At the DFT (PBE) level, LaLuS3 (#62) shows a calculated VBM–CBM gap of 0.69 eV.
At the hybrid DFT (HSE06) level, OH2BrCl3 (#8) shows a calculated VBM–CBM gap of 3.36 eV.
In the lab, SbSeI (Pnma) shows a band gap of 1.61 eV (SbSI type). At the hybrid DFT (HSE06) level, SbSeI (Pnma) shows a calculated VBM–CBM gap of 1.92 eV.
At the rev-vdW-DF2 level, lithium bifluoride (#166) shows a calculated VBM–CBM gap of 8.10 eV.
According to hybrid DFT (HSE06), Cs2LuInBr6 (#14) has a calculated VBM–CBM gap of 3.82 eV.
At the LAK level, YPd2Sb2 (#129) shows a calculated VBM–CBM gap of 0.00 eV.
When BP (F-43m) is measured, the band gap is 2.0 eV (300 K). According to DFT-LDA, zinc blende boron phosphide has a calculated VBM–CBM gap of 1.30 eV.
According to vdW-DF-cx, HfSn3O8 (#6) (uniaxial strain ∥ [100]: +0.8%) has a calculated VBM–CBM gap of 2.09 eV.